r²SCAN predicts that rhombohedral InRbO2 in R-3m, rhombohedral has a heat of formation of -1.74 eV per atom. r²SCAN predicts that MoSi2-type AlAu2 in I4/mmm, tetragonal has a minimum optical phonon frequency ω_min at the Γ point (imaginary modes negative) of 86.76 cm-1. r²SCAN predicts that rhombohedral V9Nb2Zr in R-3m, rhombohedral has a reflectance (λ = 450 nm) of 58 %, a reflectance (λ = 550 nm) of 59 %, a reflectance (λ = 633 nm) of 59 % and a reflectance (λ = 650 nm) of 60 %. r²SCAN+rVV10 predicts that 1L-MoTe2 contacted by titanium disulfide has an unrelaxed work of adhesion of 0.315 J m⁻², a vertical separation dz at the interface of 3.49 Å, a contact work function of 5.94 eV and a sheet-induced vacuum level shift of -0.857 eV. r²SCAN gives tetragonal Ti2Si3C5 in I-4m2, tetragonal a heat of formation of -0.28 eV per atom. r²SCAN gives orthorhombic Rh3Mg2Si in Cmmm, orthorhombic (remark: metallic, and in good metals electrons carry most of the heat) a Pugh's ratio B/G of 1.80, a compressional wave velocity of 6.02 km s⁻¹, a shear-wave speed cs of 3.40 km s⁻¹, an average acoustic velocity of 3.78 km s⁻¹, a TD of 469 K and a κL,min of 1.2 W/(m·K). r²SCAN+rVV10 predicts that orthorhombic Zn2SbAs in P2_12_12_1, orthorhombic has a mean atomic volume of 21.6 Å3/atom. r²SCAN+U+rVV10 predicts that triclinic MnPO3F·2H2O in P-1, triclinic has an elastic modulus c45 of 0.5 GPa, an elastic modulus c46 of -1.8 GPa and an elastic modulus c56 of 0.8 GPa. r²SCAN+rVV10 gives orthorhombic silver thioarsenate in Pmn2_1, orthorhombic a theoretical density of 5.02 g/cm³, an energy relative to the most stable decomposition products of 10 meV/atom and a cohesive energy (E_coh) of 3.24 eV per atom. rMS-RPBEl predicts that η-Hf3N2 in R-3m, rhombohedral (at 4.5 GPa) has a density of states within about 0.2 eV of the Fermi energy of 0.291 states/eV per atom. HSE06 predicts that NdSb in Fm-3m has an undoped conductivity σ divided by scattering time τ at 300 K of 110 ×10¹⁸ per Ω m s, an undoped conductivity σ divided by scattering time τ at 600 K of 110 ×10¹⁸ per Ω m s and an undoped conductivity σ divided by scattering time τ at 900 K of 110 ×10¹⁸ per Ω m s. TM gives the (0001) face of hexagonal Au2Sb in P6_3/mmc, hexagonal (17.1 Å thick film) a surface energy per unit area of 1.37 J m⁻². r²SCAN+rVV10 predicts that monoclinic NbKOCl4 in C2, monoclinic has a bulk modulus B0 of 20 GPa. r²SCAN gives orthorhombic IrRh5Sc6 in Cmmm, orthorhombic a worst-axis ρ0λ of 21.3 ×10⁻¹⁶ Ω m². PBEsol gives monoclinic Sn3SeTe2 in C2/c, monoclinic (-0.8% equibiaxial strain in (001)) a strain energy Es of 0.843 meV/atom and a mean in-plane normal stress in the tension-positive convention of -0.555 GPa. PBEsol predicts that TiAlN2 in I41/amd has a minimum optical phonon frequency ω_min at the Γ point (imaginary modes negative) of 239.5 cm-1, a ρab (phonon-limited, 300 K) of 11.45 micro-ohm cm, a ρph(300 K) along c of 39.73 micro-ohm cm, an e-ph coupling constant of 0.405 and an electron mean free path at 300 K of 9.613 nm. r²SCAN+D3(BJ) predicts that monoclinic Sb2SSeTe in P2_1/m, monoclinic has a theoretical band gap of 0.30 eV. r²SCAN predicts that hexagonal Fe3ScGe2 in P6_3/mmc, hexagonal has a worst-axis ρ0λ of 13.6 ×10⁻¹⁶ Ω m² and a transport spin polarization of 57 %. r²SCAN gives rhombohedral Au5MnY3 in R-3, rhombohedral (remark: metallic, and in good metals electrons carry most of the heat) a Pugh's ratio B/G of 3.48, a compressional wave velocity of 3.47 km s⁻¹, a shear-wave speed cs of 1.58 km s⁻¹, an average acoustic velocity of 1.78 km s⁻¹, a TD of 192 K and a κL,min of 0.48 W/(m·K). vdW-DF3-opt2 gives a neutral Mg-on-Cu antisite in CaMg2Cu2 in C2/m (45-atom cell, from the pure elements) (remark: doubtful: it includes the strain energy of another functional's geometry) a formation enthalpy of 0.68 eV. r²SCAN predicts that monoclinic Ga3AlO4 in C2, monoclinic has a mean atomic volume of 13.2 Å3/atom. rVV10 gives cubic methane in I-43m, cubic (at 1.5 GPa) (remark: doubtful: the pseudopotential, basis or grid may have caused an error) a minimum optical phonon frequency ω_min at the Γ point (imaginary modes negative) of 224.3 cm-1. vdW-DF-cx gives pyrochlore ytterbium titanate a mean atomic volume of 11.4 Å3/atom. Experimentally, Yb2Ti2O7 (Fd-3m) has a volume of 11.48 Å³/atom (293 K, diffraction). r²SCAN gives hexagonal CuNd3SiS7 in P6_3, hexagonal a bulk modulus B0 of 72 GPa. r²SCAN predicts that tetragonal Al4ZnAg3Ca2 in P-4m2, tetragonal has a closest Ag–Al contact distance of 2.56 Å, a closest Zn–Al contact distance of 2.59 Å and a closest Ca–Ag contact distance of 3.29 Å. r²SCAN+rVV10 with HSE06 band edges predicts that 1L-WSSe (Se side down) contacted by iridium ditelluride (remark: this method failed a lab check: a barrier's change between two contacts, against spectra) has a ΦBn of 1.42 eV and a ΦBp of 0.51 eV. HSE06 gives an O(i) center in a-Y40O60 (at.%) (mean of the individual site values) (remark: this method missed its lab check; a learned potential made the glass; only 2 of 6 sites gave a value) a vertical (Franck–Condon) -2 → -1 transition level above the VBM of 0.05 eV and an Ec − E_vert(-2→-1) of 5.03 eV. MN15-L predicts that Nb3Si2 in P4/mbm (-3% biaxial strain in the (110) plane) has a density of states within about 0.2 eV of the Fermi energy of 0.659 states/eV per atom. r²SCAN gives orthorhombic AlZn3Sr2 in Fmmm, orthorhombic a volume-normalised absorption cross-section of a small spherical particle in water over 400–700 nm of 40 μm²/μm³ and a volume-normalised absorption cross-section of a small spherical particle in water over 700–1350 nm of 4.4 μm²/μm³. r²SCAN+rVV10 predicts that MnGe6Se8 in R-3 has a Mn 3d orbital occupancy per atom of 5.3, an occupied Mn 3d band center relative to the valence band maximum of -3.61 eV, a Ge 4s orbital occupancy per atom of 1.7, an occupied Ge 4s band center relative to the valence band maximum of -7.11 eV, a Ge 4p orbital occupancy per atom of 2.1 and a Se 4p orbital occupancy per atom of 4.3. r²SCAN gives GaTaO4 in I41md an energy above the convex hull of 40 meV/atom, a cohesive energy (E_coh) of 6.34 eV per atom, a theoretical density of 8.03 g/cm³ and a SOC-corrected formation energy of -2.646 eV per atom. HSE06 gives a neutral V(As) center (next to 2 Ga and 2 In) in orthorhombic Al3Ga2InAs6 in Pmm2, orthorhombic (24 atoms per supercell) a theoretical width of the largest electronic gap close to EF of 0.847 eV and a theoretical energy gap between occupied and unoccupied states of 0.000 eV.